Computed values

Within r2SCAN, of the electrons alone, at long wavelengths, Na2WO4 [Fddd] is found to have an index of refraction (n) of 1.602 and a double refraction of 0.054. Measurements on Na2WO4 (Fd-3m) find a refractive index of 1.679 (powder, at 589 nm, grain immersion).
Within PET-OMat-S (machine-learned potential), In$_{8}$P$_{7}$Sb [Cm] is found to have a min. optical phonon freq. at Γ (imag. as negative) of 32.37 cm⁻¹.
Within r2SCAN+rVV10, SrLiPo$_{3}$ [P4/nmm] is found to have a smallest eigenvalue of the plasma frequency tensor of 0.09 eV, a solar absorptance of a flat surface of 39 %, a localised surface plasmon Q factor (−ε$_{1}$/ε$_{2}$) for 555 nm light of 3.13, a R at 555 nm of 69 %, a light transmittance τ$_{v}$ of a layer of thickness 10 nm under daylight illumination of 89 % and a variation of reflectance R with polarisation at 555 nm of 69 points.
Hg$_{2}$MgBa [P4/mmm] was studied in r2SCAN+rVV10, where its volume per atom equals 26.6 Å³ per atom.
Within r2SCAN, Ga$_{2}$IrEu [Cmcm] is found to have a density of 10.02 g cm⁻³, a cohesive energy of the solid of 4.43 eV atom⁻¹ and a Fermi-level density of states of 0.76 per eV per atom.
Within MACE-MPA-0 (machine-learned potential), W [Im-3m] (+2% biaxial strain in the (111) plane, other dimensions held) is found to have a strain-induced change in total energy of 29.67 meV atom⁻¹ and a mean in-plane stress σ$_{∥}$ (positive = tensile) of 13.79 GPa.
Within PBE, Pd3Pb2S2 [Pmna] is found to have a density of 8.81 g cm⁻³, an energy relative to competing phases of 31 meV atom⁻¹, a cohesive energy of the solid of 3.71 eV atom⁻¹ and a Fermi-level density of states of 0.30 per eV per atom. Experiment gives Pd3Pb2S2 (laflammeite, monoclinic) a density of 9.41 g/cm³ (natural mineral, calculated from X-ray cell).
MoCoI$_{5}$ [C2/m] was studied in r2SCAN+U+rVV10, where its volume per atom equals 34.3 Å³ per atom.
Zn$_{2}$Ir$_{5}$GeB$_{2}$ [Pmc2$_{1}$] was studied in r2SCAN, where its magnetization M equals 0.00 Bohr magnetons per atom.
Within r2SCAN, LaCaSi$_{2}$H$_{2}$ [Amm2] is found to have a ΔH$_{f}$ of -0.66 eV atom⁻¹.
Within PBE+D3(BJ), a two-dimensional structure of HfSeTe [P3m1] (3L) is found to have an energy of cleavage of 0.48 J m-2.
Li$_{8}$NS [Pm$\bar{3}$m] was studied in r2SCAN, where its density equals 1.13 g cm⁻³, its cohesive energy of the solid equals 2.40 eV atom⁻¹ and its Fermi-level density of states equals 0.276 per eV per atom.
Ta3Mo2Ru3B2 [Amm2] was studied in r2SCAN, where its B$_{0}$ equals 279 GPa.
Within HSE06, Ba2InTaO6 [Fm-3m] is found to have a calculated smallest valence-to-conduction band separation at the same k-point of 5.93 eV.
Within PBE, VZrSi$_{2}$ [P4/mmm] is found to have a volume per atom of 17.3 Å³ per atom.
Within r2SCAN, Ca$_{2}$LiSi$_{3}$ [Fmmm] is found to have a density of 2.23 g cm⁻³, an energy relative to competing phases of 28 meV atom⁻¹, a cohesive energy of the solid of 3.78 eV atom⁻¹ and a Fermi-level density of states of 0.20 per eV per atom.